Calculations on Sn5 Sr3 (Cmcm) with GGA-PBE yield a mass density of 5.54 g cm⁻³, a decomposition energy (negative if stable) of -22 meV per atom, an atomization energy per atom of 3.15 eV/atom and a D(E_F) of 0.44 per eV per atom. With HSE, we obtain for O5 Pb2 Te1 (C2/c) a static ε_r of 27.0. Calculations on Br1 I1 Sc1 (P-1) with r2SCAN+rVV10 yield a calculated electronic band gap of 0.23 eV. Calculations on Au5 Sn1 (R32) with GGA-PBE yield a calculated electronic band gap of 0.00 eV. In the lab, it shows a band gap of 0 eV (a metal, no gap). With LDA, we obtain for a sheet of ordered In0.75Ga0.25Te0.5Se0.5 (Cm) (1L) a cleavage energy E_cl of 0.20 J m-2. Calculations on Cs4 Ni1 O5 (Cm) with r2SCAN+U yield a mass density of 4.42 g cm⁻³, a decomposition energy (negative if stable) of 83 meV per atom and a D(E_F) of 0.43 per eV per atom. Calculations on a sheet of Ga2S3 with LDA yield a lowest zone-center optical phonon frequency (negative if imaginary) of -174.0 cm⁻¹. With GGA-PBEsol, we obtain for TlYSe2 (I4/mcm) an electron effective mass of 0.30 m_e. Calculations on TlAsO3 (R-3) with HSE yield a calculated smallest valence-to-conduction band separation at the same k-point of 3.82 eV. Calculations on Ba2 Mn1 Ni1 O6 (P4/mmm) (uniaxial strain ∥ [110]: -0.5%) with GGA-PBE yield a calculated electronic band gap of 0.00 eV. Calculations on Br4 Cl2 Pd1 (Immm) with r2SCAN+rVV10 yield a mass density of 4.14 g cm⁻³, an atomization energy per atom of 2.05 eV/atom and a D(E_F) of 0.50 per eV per atom. Calculations on wurtzite BN (under an applied pressure of 10 GPa) with WC yield a calculated smallest direct gap of 8.519 eV. As measured, BN (hexagonal (h-BN), P63/mmc) has a smallest direct gap of 6.4 eV (film, 300 K, photocurrent spectroscopy). With HSE, we obtain for PbIBr (Pnma) a calculated smallest valence-to-conduction band separation at the same k-point of 3.66 eV. With r²SCAN, we obtain for Ca1 F6 Sn1 (Fm-3m) a mass density of 3.03 g cm⁻³, a decomposition energy (negative if stable) of -88 meV per atom and an atomization energy per atom of 4.65 eV/atom. Calculations on beta-Mg2Si (uniaxial strain ∥ [111]: +2%) with HSEsol yield a calculated electronic band gap of 0.46 eV. As measured, unstrained Mg2Si (cubic, Fm-3m) has a band gap of 0.77 eV. Calculations on ordered Ga0.25Al0.75N (P-4m2) (uniaxial strain ∥ [001]: +3%) with PBE+D3(BJ) yield a calculated electronic band gap of 3.13 eV. As measured, Ga0.25Al0.75N (alloy, wurtzite, P63mc) has a band gap of 5.25 eV (film, 300 K, deep-UV photoluminescence). With HSE, we obtain for Bi1 Br3 Cl3 Li3 (P31m) a calculated smallest valence-to-conduction band separation at the same k-point of 4.54 eV. Calculations on TlSe-type In0.5Ga0.5Te (I4/mcm) with r2SCAN+rVV10, for the best-conducting or the mean polarisation yield a ħω at interband Im ε = 1 (best-conducting or mean polarization) of 0.89 eV. Calculations on Sc3AlN4 (I4/mmm) with GGA-PBEsol (remark: doubtful) yield a lowest zone-center optical phonon frequency (negative if imaginary) of 91.78 cm⁻¹. Calculations on Cl3 Li5 Na2 O2 (I4/mmm) with r²SCAN yield a r2SCAN high-frequency relative permittivity of 2.76. With r²SCAN, we obtain for I1 S2 Tl5 (I4/mcm) an electron effective mass in the lightest direction of 0.15 m_e, an electron effective mass in the heaviest direction of 0.34 m_e, an electron density-of-states effective mass of 0.27 m_e, an energy of the next band above the CBM at the same k-point, relative to the CBM of 0.18 eV, a minimum energy separation to the next conduction band for states near the CBM of 0.08 eV and a minimum eigenvalue of the hole effective-mass tensor of 0.44 m_e. Calculations on I5 K1 Zn2 (C2) with r²SCAN yield a mass density of 3.84 g cm⁻³, a decomposition energy (negative if stable) of 31 meV per atom and an atomization energy per atom of 2.19 eV/atom. Calculations on Cd3 Cu2 Pd2 Sn1 (R-3m) with r2SCAN+rVV10 yield a spectral bandwidth of optical hyperbolicity of 0.00 eV, a CIE 1976 a,b chroma of 15, a L* value of 75, a colour coordinate a* of 14, a colour coordinate b* of 5 and a plasma energy (minimum over polarisation directions) of 7.00 eV. With PBEsol, quasi-harmonic to first order, we obtain for half-Heusler ZrRuSb a PBEsol coefficient of linear thermal expansion (CLTE) at 300 K, averaged over the three axes of 7.9 ×10⁻⁶ K⁻¹, a linear thermal expansivity α averaged from 300 K to 1000 K using the PBEsol functional of 8.3 ×10⁻⁶ K⁻¹ and an average Grüneisen parameter at 300 K (PBEsol) of 1.77.